r2SCAN meta-GGA gives Ir2TiGa intermetallic [I4/mmm, tetragonal] a ρ of 14.46 g cm⁻³, an E_coh of 6.22 eV/atom and a density of states at the Fermi level of 0.48 per eV per atom.

r2SCAN+U gives Ca2Ni5O8 [C2/m] a ρ of 5.16 g cm⁻³ and an energy above the convex hull of competing phases of 64 meV per atom.

GGA-PBE gives B1 lead(II) sulfide a ρ of 7.33 g cm⁻³, an energy above the convex hull of competing phases of -325 meV per atom and an E_coh of 3.55 eV/atom. Experimentally, it has a density of 7.6 g/cm³ (galena) and a cohesive energy of 574.2 kJ/mol, or 2.976 eV per atom (298 K).

r2SCAN meta-GGA gives Sr2GeO4 [P21/c] a ρ of 4.96 g cm⁻³, an energy above the convex hull of competing phases of -51 meV per atom and an E_coh of 5.44 eV/atom.

GGA-PBEsol gives half-Heusler PtSbSc a ρ of 9.579 g cm⁻³, an average distance from each atom to its closest neighbor of 2.731 angstrom, a unit-cell parameter a of 6.307 angstrom and a Pt-site bond length averaged over the 8 nearest neighbours of 2.731 angstrom. In experiments on it, a = 6.312 Å (powder).

r2SCAN+rVV10 gives AgBBeO3 [P1, triclinic] a ρ of 5.01 g cm⁻³ and an E_coh of 5.69 eV/atom.

r2SCAN+rVV10 predicts that Nb2CS2 [R-3m] has a ρ of 5.44 g cm⁻³, an energy above the convex hull of competing phases of 36 meV per atom, an E_coh of 6.53 eV/atom and a density of states at the Fermi level of 0.31 per eV per atom.

r2SCAN+rVV10 gives ClHPbS [C2/m, monoclinic] a ρ of 5.16 g cm⁻³, an energy above the convex hull of competing phases of 26 meV per atom and an E_coh of 3.21 eV/atom.

r2SCAN meta-GGA predicts that LaIr2SnGe [P4/nmm] has a ρ of 11.82 g cm⁻³, an energy above the convex hull of competing phases of -20 meV per atom, an E_coh of 5.86 eV/atom and a density of states at the Fermi level of 0.46 per eV per atom.

GGA-PBE predicts that VFePt2 intermetallic [P4/mmm, tetragonal] has a ρ of 14.59 g cm⁻³, an energy above the convex hull of competing phases of 1 meV per atom, an E_coh of 5.76 eV/atom and a density of states at the Fermi level of 0.65 per eV per atom.

GGA-PBE gives BrCl8Cu [P-1, triclinic] a ρ of 1.87 g cm⁻³, an energy above the convex hull of competing phases of 36 meV per atom and an E_coh of 1.78 eV/atom.

r2SCAN+U predicts that Mg2SnVO6 [P1] has a ρ of 4.89 g cm⁻³ and an energy above the convex hull of competing phases of 42 meV per atom.

r2SCAN+rVV10 predicts that Nb3Sb2Te5 [I-43m, cubic] has a ρ of 8.06 g cm⁻³, an energy above the convex hull of competing phases of -22 meV per atom and an E_coh of 4.34 eV/atom.

r2SCAN+rVV10 gives YScBrCl2 [C2/m] a ρ of 3.52 g cm⁻³, an energy above the convex hull of competing phases of 19 meV per atom and an E_coh of 4.53 eV/atom.

GGA-PBE predicts that NiAs-type rhodium monotelluride has a ρ of 9.41 g cm⁻³, an energy above the convex hull of competing phases of 27 meV per atom, an E_coh of 4.37 eV/atom and a density of states at the Fermi level of 0.62 per eV per atom.

r2SCAN meta-GGA predicts that calcium iron sulfide (CaFe2S4) [C2/c, monoclinic] has a ρ of 2.83 g cm⁻³, an energy above the convex hull of competing phases of 76 meV per atom and an E_coh of 4.33 eV/atom.